* SrZn2 [P6_3/mmc]: DFT (r2SCAN) spectral bandwidth of optical hyperbolicity 0.00 eV, C*ab 5, L* value 85, CIELAB red–green component -1, color coordinate b* 5, lowest principal plasma energy 3.61 eV
* FeCo3Rh4 [Im-3m]: DFT-PBE largest site-resolved magnetic moment 3.18 μB, net magnetization 1.50 T, spin polarization ratio at the Fermi energy (absolute value) 84 %, lowest energy among non-FM spin configurations, referenced to FM 35 meV per magnetic atom
* rock-salt MgSe [Fm-3m], under +1.8% shear between [110] and [001]: DFT-PBEsol shear modulus (VRH average) 44.34 GPa, VRH Young's modulus 108.4 GPa, strain-induced change in total energy 0.880 meV/atom, shear component of the stress tensor 0.773 GPa, isotropic Poisson ratio (VRH) 0.222
* Fe2SbAsS2 [P-1]: MACE-MPA-0 (machine-learned potential) enthalpy of formation -0.38 eV atom⁻¹
* TiSi2C3 [P3m1]: hybrid DFT (HSE06) calculated bandgap 2.07 eV
* VNbCB [P3m1]: DFT-PBEsol enthalpy of formation -0.57 eV atom⁻¹
* B2 RhGa [Pm-3m]: PET-OMAD-S (machine-learned potential) shear modulus (VRH average) 62.34 GPa, VRH Young's modulus 168.4 GPa, elastic constant C11 241.1 GPa, elastic constant C12 161.4 GPa, elastic constant C44 84.15 GPa, isotropic Poisson ratio (VRH) 0.351
* Rb2PbPdF6 [Fm-3m]: DFT (r2SCAN) crystallographic density Dx 5.28 g/cm³, atomization energy per atom 3.75 eV atom⁻¹
* TaRhCo2 [P4/mmm]: SevenNet-l3i5 (machine-learned potential) bulk modulus K 218 GPa
* LiLa2NbO6 [R-3]: DFT (r2SCAN) enthalpy of formation -3.30 eV atom⁻¹
* CsRbPb2F6 [R3]: hybrid DFT (HSE06) calculated bandgap 5.00 eV
* Tl2TeS2 [Cmc2_1]: DFT (r2SCAN) high-frequency dielectric constant 11.17
* TaNbP2 [P-6m2]: PET-OMat-S (machine-learned potential) (remark: doubtful: it relaxed to a cell whose proportions differ from the given one's by over 8%) lowest optical phonon frequency at Γ (imaginary shown as negative) 82.06 1/cm
* Li2O [Fm-3m]: DFT-PBEsol shear modulus (VRH average) 72.54 GPa, VRH Young's modulus 169.1 GPa, elastic constant C11 209.8 GPa, elastic constant C12 21.61 GPa, elastic constant C44 60.90 GPa; vs observed: Young's modulus 140 GPa (ceramic), C11 202 GPa (300 K, inelastic neutron scattering), C12 21.5 GPa (300 K, inelastic neutron scattering), C44 59 GPa (300 K, inelastic neutron scattering)
* NaSrBO3 [Pnma]: HSE06, of the electrons alone, at long wavelengths birefringence 0.028, n 1.647
* TaGaN2 [P3m1]: MACE-MPA-0 (machine-learned potential) elastic constant C44 40.80 GPa, isotropic Poisson ratio (VRH) 0.366, longitudinal sound speed in the polycrystalline material 5.084 km/s, transverse sound velocity vt of the polycrystalline aggregate 2.337 km/s, elastic-constant Debye temperature TD 337.6 K